Simulation summary

Q: What does r²SCAN give for W3NiB3 (Cmcm)?
A: The bulk modulus K is 352 GPa.

Task: estimate the PET-OMat-S (machine-learned potential) result for Sr2Rh2Ni (Immm).
Answer: bulk modulus K 66 GPa

Task: estimate the r²SCAN result for Sc8Ru2In (Imm2).
Answer: bulk modulus K 81 GPa

Task: estimate the r²SCAN+U result for Bi2Mo2O7 (Cc).
Answer: bulk modulus K 114 GPa

Task: estimate the r²SCAN result for Pd4PtAg (Fddd).
Answer: bulk modulus K 181 GPa

Task: estimate the r²SCAN result for Ca2RuRh3Si4 (P-4m2).
Answer: bulk modulus K 129 GPa

Task: estimate the r²SCAN result for Zr3NiIr2ZnIn2 (Amm2).
Answer: bulk modulus K 151 GPa

Task: estimate the SevenNet-l3i5 (machine-learned potential) result for Ba4SbTe2Cl (I4/mmm).
Answer: bulk modulus K 27 GPa

Task: estimate the PET-OMat, Reuss's bound at 300 K, on a structure that the potential relaxed and DFT didn't result for bixbyite indium oxide (Ia-3).
Answer: bulk modulus K 135 GPa
Experimentally, In2O3 (Ia-3) has a bulk modulus of 184 GPa (powder, synchrotron XRD in diamond anvil cell at room temperature).

Q: What does r²SCAN give for half-Heusler MgCuSb?
A: The bulk modulus K is 75 GPa.

Task: estimate the r²SCAN result for Ca(BF4)2 (P21/c).
Answer: bulk modulus K 31 GPa

Q: What does r²SCAN give for TaMnSi (Pnma)?
A: The bulk modulus K is 210 GPa.

Q: What does r²SCAN give for NbAsTe (Immm)?
A: The bulk modulus K is 96 GPa.

Q: What does r²SCAN give for Rh12ZnB6 (Im-3)?
A: The bulk modulus K is 233 GPa.

Q: What does r²SCAN give for Ti4CuZn3 (P4/mmm)?
A: The bulk modulus K is 120 GPa.

Q: What does r²SCAN give for La4Zn3Si5 (P-6m2)?
A: The bulk modulus K is 82 GPa.

Q: What does r²SCAN+U give for Ce2SiO4Se (Pbcm)?
A: The bulk modulus K is 106 GPa.

Task: estimate the GGA-PBEsol result for HfCuSi2 (P4/nmm).
Answer: bulk modulus K 146 GPa

Q: What does r²SCAN+rVV10 give for WRu3 (P-6m2)?
A: The bulk modulus K is 336 GPa.

Q: What does r²SCAN+rVV10 give for hexagonal zinc indium sulfide (P6_3mc)?
A: The bulk modulus K is 52 GPa.

Task: estimate the r²SCAN+rVV10 result for Sc2GeTe (R-3m).
Answer: bulk modulus K 74 GPa

Q: What does r²SCAN give for Tm2MoO6 (C2/c)?
A: The bulk modulus K is 139 GPa.

Q: What does MACE-MPA-0 (machine-learned potential) give for VRu7 (Fm-3m)?
A: The bulk modulus K is 299 GPa.

Q: What does r²SCAN give for YSc3Ir4 (P4/mmm)?
A: The bulk modulus K is 168 GPa.